DFT results

| crystal | symmetry | system | functional | remark | total magnetic moment per atom [μB per atom] | experimental value |
|---|---|---|---|---|---|---|
| cubic AlCoLa4 | F-43m, #216 | - | DFT (r2SCAN) | - | 0.11 | - |
| spinel zirconium(IV) nitride | - | - | DFT (r2SCAN) | - | 0.00 | - |
| orthorhombic In2NiDy | Cmcm, #63 | (0 0 1)-oriented surface, 3.7-Å-thick slab | DFT-PBEsol | - | 1.16 | - |
| LuNi2B2C | I4/mmm | - | r2SCAN+D3 | - | 0.00 | - |
| monoclinic SrAg2TlCl8 | P2/m, #10 | - | r2SCAN+rVV10 | - | 0.00 | - |
| Co2ZnSi | Fm-3m | - | DFT (r2SCAN) | - | 0.00 | - |
| rhombohedral TiHf3N4 | R-3m, #166 | - | DFT (r2SCAN) | - | 0.00 | - |
| Cd2FeO3Cl | P4/nmm | - | SCAN | - | 0.68 | - |
| tetragonal TiYSe | P4/nmm, #129 | - | TM | - | 0.22 | - |
| tetragonal Ru2VZr | P4/mmm, #123 | - | LDA (VWN) | - | 0.13 | - |
| Ta6W5Mn | Immm | - | DFT (r2SCAN) | - | 0.00 | - |
| monoclinic CrMgSiO5 | C2/c, #15 | - | r2SCAN+U | - | 0.00 | - |
| orthorhombic PdPt2Ru8Mn | Amm2, #38 | - | r2SCAN+rVV10 | not the ground state | 0.24 | - |
| rhombohedral Al4Cu2Co | R-3m, #166 | - | DFT (r2SCAN) | - | 0.14 | - |
| L10 FeNi | - | +2.4% [001]/[100] shear strain | DFT (r2SCAN) | - | 1.77 | unstrained Fe0.5Ni0.5 (alloy, Fm-3m): saturation moment per atom 1.69 μB (experimental value quoted from Swartzendruber et al.) |
| orthorhombic InNi2La4B6 | Cmmm, #65 | - | DFT (r2SCAN) | - | 0.00 | - |
| triclinic C14H14CuN8O12 | P-1, #2 | - | r2SCAN+rVV10 | - | 0.02 | - |
| orthorhombic Ce2OS2 | Pnma, #62 | - | DFT (r2SCAN) | - | 0.40 | - |
| monoclinic TiCo3S5 | C2/m, #12 | - | r2SCAN+rVV10 | the magnetic order is undecided | 0.06 | - |
| monoclinic Pu3NaRb4O12 | C2/m, #12 | - | r2SCAN+U | - | 0.15 | - |
| orthorhombic Cu3Ni5 | Cmmm, #65 | - | hybrid DFT (HSE06) | doubtful: it relaxed to a cell whose proportions differ from the given one's by over 8% | 0.48 | - |
| Ca2Ru2O7 | Fd-3m | - | DFT (r2SCAN) | - | 0.00 | - |
| Rb2VIBr5 | Imm2 | - | r2SCAN+U+rVV10 | - | 0.11 | - |
| K3IrB | P4/nmm | - | DFT (r2SCAN) | - | 0.00 | - |